First-principles data

HSE06 gives Mo8 O21 (C2) an average altermagnetic spin splitting (HSE06) of 0.142 eV.
r²SCAN gives Na1 Nd1 O2 (I41/amd) an average volume per atom of 15 Å^3/atom.
r2SCAN+rVV10 gives Rb2Ra3Br8 (C2/m) a Rb-site Vzz of 1.33 ×10²¹ V/m², a Rb quadrupolar asymmetry parameter ηQ of 0.49, an absolute value of the nuclear quadrupole coupling constant of rubidium of 4.31 MHz and a highest pure quadrupole resonance frequency of rubidium of 2.24 MHz.
r2SCAN+rVV10 predicts that a (010)-oriented surface of PuBr3-type dysprosium chloride (Cl-terminated, with 2 Cl beneath) (remark: 4f levels left out) has a calculated band gap at the surface of 3.97 eV.
r²SCAN predicts that Cr3 N8 Sr8 (C2/m) has a 3d-projected electron count per Cr site in the occupied bands of 4.6, an occupied Cr 3d band centre relative to the VBM of -3.43 eV, a 2p-projected electron count per N site in the occupied bands of 4.4 and an occupied N 2p band centre relative to the VBM of -3.84 eV.
Experimentally, Na3N (Pm-3m) has a = 4.725 Å (293 K, diffraction). GGA-PBEsol predicts that sodium nitride (Pm-3m) has a unit-cell parameter a of 4.695 Å, a ρ_calc of 1.331 g/cm^3 and a mean distance to the closest neighbouring atom of 2.347 Å.
In the lab, ZnS (P63mc) shows a band gap of 3.91 eV (2H, 2 K, gap at Gamma). HSEsol predicts that wurtzite zinc sulfide has a calculated band gap of 3.4 eV.
r²SCAN predicts that Ag1 Cu3 Pd12 (P4/mmm) has an average volume per atom of 14 Å^3/atom.
HSE06 with spin–orbit coupling predicts that holes in SiSeS (C2/m) has a thermopower at 600 K for a doping level of 1e+18 cm⁻³ of 696 uV/K, a thermopower at 600 K for a doping level of 1e+19 cm⁻³ of 498 uV/K, a thermopower at 600 K for a doping level of 1e+20 cm⁻³ of 301 uV/K and a thermopower at 600 K for a doping level of 1e+21 cm⁻³ of 117 uV/K.
r²SCAN predicts that a (101)-oriented surface of Al1 Pd1 Yb1 (Pnma) (YbPd-terminated, with Yb beneath) has a mean in-plane tensile surface stress of 1.1 N/m.
r²SCAN predicts that Ag2 F7 Zn2 (Fd-3m) has an average Ag Bader charge of 1.09 e, an average Zn Bader charge of 1.52 e and an average F Bader charge of -0.75 e.
r2SCAN+rVV10 gives Br6 In1 Li2 Sb1 (R-3) a Li-site Vzz of 0.00 ×10²¹ V/m², an In-site Vzz of -3.34 ×10²¹ V/m², an In quadrupolar asymmetry parameter ηQ of 0.00, an absolute value of the nuclear quadrupole coupling constant of indium of 62.3 MHz, a highest pure quadrupole resonance frequency of indium of 10.4 MHz and a Sb-site Vzz of 1.32 ×10²¹ V/m².
r²SCAN gives LaBS3 (Pna21) a formation energy per atom of -1.6 eV per atom.
HSE06 predicts that a H dopant on an O site in Zr0.1818Al0.1818O0.6364 glass (site-averaged) (remark: this method failed its lab check; a learned potential made the glass; the carrier often lies away from the defect) has a (0/+) thermodynamic transition level above the valence band edge of 4.47 eV, a (0/+) thermodynamic transition level below the conduction band edge of 0.80 eV, a (-/0) thermodynamic transition level above the valence band edge of 4.57 eV, a (-/0) thermodynamic transition level below the conduction band edge of 0.71 eV, a (-/+) thermodynamic transition level above the valence band edge of 4.52 eV and a (-/+) thermodynamic transition level below the conduction band edge of 0.75 eV.
r²SCAN predicts that CaCuSb2 (P4/nmm) has a ρ_calc of 6.00 g/cm^3.
r²SCAN predicts that Fe1 Li4 O12 Po2 Sb1 (P1) has a separation of the two highest valence bands in the VBM spin channel of 0.19 eV.
a model fitted to full electron-phonon transport (PBEsol, on bands fitted to HSE06's, with spin-orbit coupling) gives orthorhombic ruthenium ditelluride (carriers: electrons) a maximum n-type power factor (direction-averaged, from a model fitted to full matrix elements) of 17 μW/(cm K²).
vdW-DF2 gives the (100) surface of Cu2InAlSe4 (I-42m) (11.3 Å film) a surface IP of 5.0 eV.
HSE06 predicts that olivine-type Ca2SiSe4 has an electronic dielectric constant of 4.60, an index of refraction of 2.14, a n_max − n_min of 0.090, a sub-gap reflectivity R of 0.132 and an αe of 25.4 Å³ per formula unit.
r²SCAN gives Au1 Pd5 Te1 (P4/mmm) an ε1 at 633 nm of -7.6 and an absorptive part ε2 of the complex permittivity for 633 nm light of 20.
r2SCAN+rVV10 gives Ag3 Cl8 Nb1 (C222) a formation energy per atom of -1.1 eV per atom.
r²SCAN predicts that NbNiPt6 (Fmmm) has a PDOS(EF) of niobium 4d orbitals per eV per atom of Nb of 0.44, a PDOS(EF) of nickel 3d orbitals per eV per atom of Ni of 1.29 and a PDOS(EF) of platinum 5d orbitals per eV per atom of Pt of 0.58.
Experiment gives TlMnF4 (phase not stated) an ordered moment of 3.13 μB (for Mn, 1.34 K, neutron powder diffraction). HSE06 predicts that TlMnF4 (C2/c) has a max. abs. magnetic moment per Mn atom (within atomic spheres) of 3.29 μB.
r2SCAN+U predicts that Co1 F4 Mg1 (I41md) (temperature: 600 K) has a lattice thermal conductivity (kL) of 4.9 W/mK, a kL (no isotope scattering) of 4.9 W/mK, a lattice contribution to the thermal conductivity with 100 nm grains of 4.3 W/mK, a thermal diffusivity of the lattice of 1.4 mm²/s, a constant-volume heat capacity of 3.49 MJ/(m³ K) and an anharmonic phonon linewidth as a percentage of phonon frequency (weighted by heat capacity) of 4.2.
r²SCAN gives Nb1 O4 Rh1 (I41md) a VB1–VB2 splitting of 0.48 eV.
r²SCAN predicts that C1 Hf1 Ti2 (R-3m) has a ρλ along the worst axis of 15.9 ×10⁻¹⁶ Ω m².
r2SCAN+U gives Ag3 Co1 O8 Pd3 (C2/m) a ρλ along the worst axis of 61.4 ×10⁻¹⁶ Ω m² and a transport spin polarization Pt of -4 %.
GGA-PBEsol predicts that ThGeC6 (P63mc) has a formation energy per atom of 0.9 eV per atom.
r²SCAN gives Ca3Ga9Ge2 (Immm) a minimum Ga–Ga interatomic distance of 2.50 Å, a distance between the nearest gallium and germanium atoms of 2.62 Å, a distance between the nearest calcium and germanium atoms of 3.18 Å and a distance between the nearest calcium and gallium atoms of 3.19 Å.
r²SCAN gives Ca2 Ge4 Mn1 Pd3 (P-4m2) a net magnetic moment μ of 0.3 μB per atom.
GGA-PBEsol predicts that Co1 Fe1 Ge1 V1 (F-43m) has a lowest zone-center optical phonon frequency (negative if imaginary) of 201.1 cm-1.
r²SCAN gives an As interstitial defect in O10 Sr4 Ti3 (I4/mmm) (remark: with one O atom pushed out of its site) a binding energy for single-As insertion of -4.72 eV and a relaxation volume Ω_rel of an interstitial arsenic atom of 27.3 Å^3.